Computed values

compound; space group; system; experiment; method; remark; result
Sc3Ag2Ga; P4/mmm; -; -; r²SCAN; -; bulk modulus 88 GPa
tetragonal Ti₁₂ZnAl₃; #123; -; -; r²SCAN; -; "field gradient Vzz (Zn) 0.09 ×10²¹ V/m²; field gradient's asymmetry (Zn) 0.00; quadrupole coupling size (Zn) 0.255 MHz; highest NQR line (Zn) 0.077 MHz"
tetragonal GdCmV₂O₈; #119; -; -; r²SCAN; -; net moment 0.00 μB per formula unit
FrRu2O8; R-3m; -; -; r²SCAN; -; energy of formation -1.0 eV/atom
rhombohedral PtSnI₆; #148; (112̄3) slab; -; r²SCAN+rVV10; may be polar; surface energy 0.3 J/m2
P4₂/m PdS(110) deposited on Cmcm InBr(110); -; -; -; r²SCAN+rVV10 with HSE06 band edges; -; "valence offset (film less substrate) -0.90 eV; conduction offset (film less substrate) -1.32 eV"
monoclinic TlRuF₅; #15; -; -; HSE06; -; computed least direct gap 2.42 eV
monoclinic gallia; -; hydrogen at an interstitial site; -; HSE06; shallow levels aren't counted; only stable charge 1 e
hexagonal ScTe (scandium monotelluride); #194; (0001) biaxial strain, ε = -0.8%; -; PET-OMat-S (machine-learned potential); -; lowest optical phonon at the zone centre (negative if imaginary) 71.52 cm⁻¹
CuMg2Se6; P21/c; -; -; r²SCAN+rVV10; -; "least plasma energy over polarisations 1.81 eV; ratio of the second-greatest to the greatest of the three principal plasma energies 0.72; share of sunlight that a flat surface absorbs 73 %; transmittance of daylight through a film 200 nm thick 1 %; plasmonic quality −ε1/ε2 at 555 nm 0.00; reflectance at 555 nm 26 %"
TiOF2; C2221; at 300 K; -; r²SCAN+rVV10; -; "median free path (heat carriers) 19 nm; median speed (heat carriers) 2.8 km/s; median lifetime (heat carriers) 5.5 ps"
AgCuHgGeS4; I-4; -; -; PBEsol; -; "shear modulus (Hill average) 22.40 GPa; Young's modulus (Hill average) 60.95 GPa; elastic constant C11 93.03 GPa; elastic constant C12 65.27 GPa; elastic constant C13 63.11 GPa; elastic constant C33 86.02 GPa"
tetragonal Sc₅Si₂Sb; #140; -; -; r²SCAN; -; "electrons per atom (filled shells, Sc 3d) 1.9; band centre from the Fermi level (filled shells, Sc 3d) -1.59 eV; electrons per atom (filled shells, Si 3p) 3.3; band centre from the Fermi level (filled shells, Si 3p) -2.65 eV; electrons per atom (filled shells, Sb 5s) 1.5; band centre from the Fermi level (filled shells, Sb 5s) -10.18 eV"
monoclinic CrFeSi₂; #4; -; -; r²SCAN; -; "field gradient Vzz (Cr) 2.01 ×10²¹ V/m²; field gradient's asymmetry (Cr) 0.88; quadrupole coupling size (Cr) 7.28 MHz; highest NQR line (Cr) 4.08 MHz; field gradient Vzz (Fe) 1.84 ×10²¹ V/m²; field gradient's asymmetry (Fe) 0.13"
orthorhombic Li₃P₇ (trilithium heptaphosphide); #19; -; -; r²SCAN; -; "bulk over shear modulus 2.03; longitudinal sound speed 4.68 km/s; transverse sound speed 2.55 km/s; mean sound speed 2.85 km/s; Debye temperature 314 K; minimum lattice thermal conductivity 0.75 W/(m K)"
trigonal ordered GaP₀.₅As₀.₅; #156; constrained to the In₂PAs lattice; unstrained GaP0.5As0.5 (alloy, F-43m): band gap 2.0 eV (300 K); HSEsol; -; computed band gap 0.0 eV